| Formula | Space group | System | Theory | Volume [Å³ per atom] | experimental value |
|---|---|---|---|---|---|
| Hf2ZrTiN4 | I-4m2 | - | r2SCAN meta-GGA | 11.3 | - |
| BaIr2BP | P4/mmm | - | r2SCAN meta-GGA | 18.8 | - |
| Y2C | R-3m | - | DFT (PBEsol) | 22.3 | volume = 22.71 Å³/atom (diffraction) |
| cubic Na2S | - | (001) biaxial strain, ε = +2% | DFT (PBEsol) | 23.5 | unstrained Na2S (Fm-3m): volume = 23.39 Å³/atom (diffraction) |
| Y4CS3 | I4/mmm | - | r2SCAN meta-GGA | 20.2 | - |
| B2AlN3 | I-4m2 | - | r2SCAN meta-GGA | 7.3 | - |
| beta-LiAl | Fd-3m | -1% biaxial strain in the (001) plane | DFT (PBEsol) | 15.6 | - |
| K2AuInI6 | P4/mmm | - | DFT (PBE) | 42.2 | - |